DFT results

PBEsol+D3 run on SrMgSe2 (space group R-3m), -1.5% biaxial strain in the (0001) plane finished: lowest optical-branch frequency at the BZ center (negative for an imaginary mode) = 124.3 cm^-1
PET-OMat-S (machine-learned potential) run on hexagonal RuZr2C (space group #194) finished: lowest optical-branch frequency at the BZ center (negative for an imaginary mode) = 42.24 cm^-1
LDA run on tetragonal ZnBeS2 (space group #115) finished: lowest optical-branch frequency at the BZ center (negative for an imaginary mode) = 148.7 cm^-1
CHGNet 0.3.0 (machine-learned potential) run on cubic ordered Ba0.5Sr0.5TiO3 (space group #225), +1.5% uniaxial strain parallel to [111] finished: lowest optical-branch frequency at the BZ center (negative for an imaginary mode) = -211.7 cm^-1
PBEsol run on β-tin (space group #141), (001) in-plane biaxial strain of +0.8% finished: lowest optical-branch frequency at the BZ center (negative for an imaginary mode) = 42.33 cm^-1, phonon contribution to the basal-plane electrical resistivity at 300 K = 8.733 μΩ-cm, e-ph resistivity at 300 K (I ∥ c) = 13.36 μΩ-cm, electron-phonon coupling strength λ = 0.767, conduction-electron mean free path at 300 K = 9.014 nm [experiment: unstrained Sn (I41/amd): electron–phonon coupling constant = 0.6 (by McMillan's formula, inverted McMillan formula from Tc and the Debye temperature); unstrained Sn (tetragonal, I41/amd): resistivity = 9.9 μΩ cm (single crystal, in the basal plane, 293 K), resistivity = 13.3 μΩ cm (along c, 298 K)]
PBEsol run on tetragonal LiKTe (space group #129), -1% uniaxial strain parallel to [001] finished: lowest optical-branch frequency at the BZ center (negative for an imaginary mode) = 68.96 cm^-1, average lattice thermal conductivity at 300 K = 2.391 W/m·K, basal-plane (⊥ c) lattice thermal conductivity at T = 300 K = 2.873 W/m·K, lattice thermal conductivity parallel to c (300 K) = 1.427 W/m·K, average κL at 300 K (isotopically pure) = 2.490 W/m·K
PBEsol run on trigonal Zn2BeS3 (space group #156), (10-10) in-plane biaxial strain of +1% finished: lowest optical-branch frequency at the BZ center (negative for an imaginary mode) = 66.93 cm^-1, average lattice thermal conductivity at 300 K = 20.80 W/m·K, basal-plane (⊥ c) lattice thermal conductivity at T = 300 K = 21.73 W/m·K, lattice thermal conductivity parallel to c (300 K) = 18.94 W/m·K, average κL at 300 K (isotopically pure) = 21.95 W/m·K
PBEsol run on Cd2SSe (space group P-4m2), +2% uniaxial strain along [001] finished: lowest optical-branch frequency at the BZ center (negative for an imaginary mode) = 48.42 cm^-1, average lattice thermal conductivity at 300 K = 9.333 W/m·K, basal-plane (⊥ c) lattice thermal conductivity at T = 300 K = 9.334 W/m·K, lattice thermal conductivity parallel to c (300 K) = 9.331 W/m·K, average κL at 300 K (isotopically pure) = 9.618 W/m·K
PBEsol run on rhombohedral HgSrO2 (space group #166) finished: lowest optical-branch frequency at the BZ center (negative for an imaginary mode) = 91.72 cm^-1, ε∞ (isotropic average) = 3.849, basal-plane (⊥ c) lattice thermal conductivity at T = 300 K = 9.313 W/m·K, mean long-wavelength refractive index = 1.962, Δn (ne − no) = 0.302
r²SCAN run on AgCuAl3 (space group P3m1) finished: lowest optical-branch frequency at the BZ center (negative for an imaginary mode) = 95.81 cm^-1
MACE-MPA-0+D3(BJ) (machine-learned potential) run on perovskite KMgF3 (space group Pm-3m) finished: lowest optical-branch frequency at the BZ center (negative for an imaginary mode) = 160.1 cm^-1
PET-OMAD-S (machine-learned potential) run on B4 magnesium selenide finished: lowest optical-branch frequency at the BZ center (negative for an imaginary mode) = 41.89 cm^-1
PBE+D4 run on gallium selenide, two-dimensional crystal, strained +1.6% along both in-plane axes finished: lowest optical-branch frequency at the BZ center (negative for an imaginary mode) = 53.96 cm^-1
PBE run on alpha-lithium gallate finished: lowest optical-branch frequency at the BZ center (negative for an imaginary mode) = 186.9 cm^-1, ε∞ (isotropic average) = 3.756, mean long-wavelength refractive index = 1.938, Δn (ne − no) = -0.171 [experiment: LiGaO2 (Pna21): electronic permittivity = 2.99 (along a, spectroscopic ellipsometry), refractive index = 1.7433 (at 1064 nm, greatest principal value)]
PBEsol run on hexagonal zinc selenide (space group #194) finished: lowest optical-branch frequency at the BZ center (negative for an imaginary mode) = 52.00 cm^-1
MACE-MPA-0 (machine-learned potential) run on tetragonal NbBiPb2O6 (space group #123) finished: lowest optical-branch frequency at the BZ center (negative for an imaginary mode) = -265.4 cm^-1